{"compound": "MnAlGe", "space_group": "I4mm", "method": "PET-OMat-S (machine-learned potential)", "V/N [A^3/atom]": 13.1, "lab value": "MnAlGe (P4/nmm): volume 15.15 Å³/atom (diffraction)"}
{"compound": "TaCoAg₂Al₄", "space_group": "No. 123", "method": "DFT-r2SCAN", "calculated band-gap energy [eV]": 0.00}